First-principles data

Within PET-OMAD-S+D3(BJ) (machine-learned potential), GaP (+0.5% biaxial strain in the (001) plane) is found to have a mean atomic volume of 19.6 Å³/atom. Measurements on unstrained GaP (F-43m) find a volume of 20.24 Å³/atom (diffraction). GaAs was studied in DFT (PBE), where its mean atomic volume equals 23.7 Å³/atom. When it is measured, the volume is 22.59 Å³/atom (diffraction). rhombohedral Al₄C₃ (at 20 GPa) was studied in PET-OMAD-S (machine-learned potential), where its mean atomic volume equals 10.4 Å³/atom. Experiment gives Al4C3 (R-3m) at ambient pressure a volume of 11.42 Å³/atom (diffraction). Within PET-OMat-S (machine-learned potential), NiAs-type MoN (+0.75% biaxial strain in the (0001) plane) is found to have a mean atomic volume of 10.1 Å³/atom. Experimentally, unstrained MoN (P63mc) has a volume of 10.01 Å³/atom (diffraction). Y-123 (Ba₂YCu₃O₇) was studied in DFT (PBEsol), where its mean atomic volume equals 12.9 Å³/atom. Measurements on it find a volume of 13.30 Å³/atom (diffraction). chalcopyrite LiGaTe₂ in I4̄2d (at 2 GPa) was studied in DFT (PBEsol), where its mean atomic volume equals 27.7 Å³/atom. Within DFT-LDA, rock-salt CsBr in Fm-3m is found to have a mean atomic volume of 43.0 Å³/atom. Within r2SCAN meta-GGA, AgCu₂In in P6̄m2 is found to have a mean atomic volume of 17.7 Å³/atom. Within HSE06 hybrid DFT, CsSbO(OH)₂ in P2₁/m is found to have a mean atomic volume of 18.2 Å³/atom. KH₂F₃ in P3₁21 was studied in r²SCAN+rVV10, where its mean atomic volume equals 14.3 Å³/atom. Nd₃Re₂B₁₀ in P2/m was studied in DFT (PBE), where its mean atomic volume equals 11.6 Å³/atom. Within DFT (PBE), Lu₂S₃ in Pnma is found to have a mean atomic volume of 24.8 Å³/atom.